Simulation summary

Within MACE-MPA-0 (machine-learned potential), rhombohedral lanthanum lutetium oxide (LaLuO3) (R-3c) is found to have a lowest optical phonon at the zone centre (negative if imaginary) of -118.5 cm⁻¹.
Within r2SCAN meta-GGA, monoclinic samarium metaborate (SmB3O6) (C2/c) is found to have a volume of 10 Å³ per atom. As measured, it has a volume of 10.00 Å³/atom (diffraction).
Within r2SCAN meta-GGA, KFeO6Cl (P312) is found to have a largest spin moment on one atom of 1.683 μB.
Within GGA-PBEsol, rhombohedral BaHgO2 (R-3m) is found to have a volume of 23 Å³ per atom. As measured, BaHgO2 (P6322) has a volume of 20.59 Å³/atom (diffraction).
Within GAM, a neutral interstitial C atom (C_{i}) in hexagonal AgCuZr (P-6m2) (36-atom cell) is found to have a density of states within about 0.4 eV of the Fermi level of 0.629 states/eV per atom.
CaWMnP2 (I-4m2) was studied in GGA-PBEsol, where its volume equals 16 Å³ per atom.
In replacing Cd (In_{Cd}) in monoclinic CdTe2Zn (Cm) (site 2a at 0 0 0, in the growth that favours it most) was studied in r²SCAN+rVV10 with HSE06 band edges (remark: further charges may be stable), where its formation energy with Fermi level at valence band top (charge +1) equals -0.69 eV and its formation energy with Fermi level at valence band top (charge -1) equals 2.51 eV.
Within r²SCAN+rVV10, a-Al0.51Si0.49O1.75 (remark: a learned potential made the glass) is found to have a harmonic heat capacity (100 K) of 0.251 J/(g K), a harmonic heat capacity (150 K) of 0.413 J/(g K), a harmonic heat capacity (200 K) of 0.551 J/(g K), a harmonic heat capacity (250 K) of 0.667 J/(g K), a harmonic heat capacity (300 K) of 0.761 J/(g K) and a harmonic heat capacity (400 K) of 0.901 J/(g K).
Within r²SCAN+rVV10, VP(10-10) [P63/mmc] on top of Lu2Si2O7(110) [C2/m] is found to have a shortest distance across of 1.74 Å and an interface dipole of 0.926 eV.
Within r²SCAN+rVV10, SrAl2Te4 (I422) (remark: without LO-TO splitting) is found to have a top optical phonon of 353 cm⁻¹.
NiAl(110) [Pm-3m] on top of PbF2(110) [Fm-3m] was studied in r²SCAN+rVV10 (remark: this method failed a lab check: work of separation), where its work of separation equals 1.22 J/m².
KBaNb2O6 (Fm-3m) (double counting: following, bands: r2scan, kelvin: 600) was studied in r²SCAN+DMFT at 600 K, where its magnetic ions' share of the states at the poorer edge of the gap by DMFT, taken as 0 if there is no gap or a wide band sets it equals 0.00 %.
orthorhombic CdO2Zn (Pmn21) (at 300 K) was studied in r2SCAN meta-GGA, where its lattice thermal conductivity equals 10 W/(m K), its isotopically pure lattice thermal conductivity equals 11 W/(m K), its lattice thermal conductivity in 100 nm grains equals 6.7 W/(m K), its lattice thermal diffusivity equals 4.1 mm²/s, its isochoric heat capacity equals 2.49 MJ/(m³ K) and its heat capacity weighted anharmonic linewidth percent of frequency equals 1.2.
Within r²SCAN + SOC, hole carriers in monoclinic As3Ge2Hg2P (C2) (remark: The undoped crystal's own electrons and holes change the coefficient by 10 μV/K or more up to 10¹⁹ per cm³ at 300 K, up to 10¹⁹ at 600 K and up to 10²⁰ at 900 K, and the second set's often at heavier doping and lower temperature too. Those values, of which some even have their sign reversed, hang on the gap, and on giving electrons and holes the same relaxation time. r2SCAN usually makes a gap too narrow. HSE06 gives these bands a gap of 0.04 eV) is found to have a highest power factor over relaxation time (300 K) of 7.0 ×10¹⁰ W/(m K² s), a highest power factor over relaxation time (600 K) of 25 ×10¹⁰ W/(m K² s) and a highest power factor over relaxation time (900 K) of 48 ×10¹⁰ W/(m K² s).
ZrIrSb (F-43m) was studied in r2SCAN meta-GGA, where its mean phonon frequency (Zr) equals 193 cm-1, its mean phonon frequency (Ir) equals 128 cm-1 and its mean phonon frequency (Sb) equals 156 cm-1.
A neutral missing Cu atom (v_{Cu}) in tetragonal AgCu2I4 (P-42m) (28-atom cell, from the pure elements) was studied in GGA-PBEsol, where its defect formation energy equals 0.8 eV.